| Crystal | Space group | Case | Functional | Remark | Result | experiment |
|---|---|---|---|---|---|---|
| Nb2Cr3Fe | R-3m | - | r²SCAN | - | modulus of elasticity in shear 79.0 GPa; Young's modulus 211 GPa; Poisson's ratio ν 0.34; ρ 8.00 g/cc; bulk modulus (K) 216 GPa; universal anisotropy 0.13 | - |
| Mg3Te2Se | Cc | - | r2SCAN+rVV10 | - | B/G ratio 2.94; longitudinal elastic wave velocity (v_l) 4.09 km/s; shear wave velocity 1.98 km/s; average acoustic velocity 2.23 km/s; Debye temperature 212 K; theoretical minimum κ_L 0.46 W m⁻¹ K⁻¹ | - |
| CaPd4Sn6 | I-42m | - | r²SCAN | - | enthalpy of formation -0.44 eV per atom | - |
| ZrSnF₆(011) slab | P2/c, monoclinic | terminated by F (out of ZrF), with F, F, Zr (out of ZrF) and SnF beneath, from the bulk band edges | r2SCAN+rVV10 | - | E_vac − E_CBM 3.68 eV | - |
| MgTi₂Pt₂CuZn₂ | P4̄m2, tetragonal | - | r²SCAN | - | ω_p 2.71 eV; √⟨v_F²⟩ 2.76 ×10⁵ m/s; interconnect figure of merit ρλ 19.6 ×10⁻¹⁶ Ω m²; smallest intraband plasma frequency 2.66 eV; ω_p,max 2.80 eV; product of resistivity and electron mean free path along the most favourable axis 19.6 ×10⁻¹⁶ Ω m² | - |
| amorphous Al₂HfO₅ | - | point defect As_Al, arithmetic mean over sites | HSE06 | this method failed its lab check; a learned potential made the glass | (2+/+) double donor level above the valence band 2.80 eV; (2+/+) double donor level below the conduction band 2.93 eV; (+/0) donor level above the valence band 1.65 eV; (+/0) donor level below the conduction band 4.08 eV; (0/-) acceptor level above the valence band 4.30 eV; (0/-) acceptor level below the conduction band 1.43 eV | - |
| GdMoO4Cl | C2/m | - | r²SCAN | - | largest local spin moment inside an integration sphere 6.88 μB | - |
| CrSi₂ | Fddd, orthorhombic | - | HSE06 | - | computed band gap 0.75 eV | CrSi2 (hexagonal C40, P6222): band gap 0.4 eV (quoted from earlier experiments) |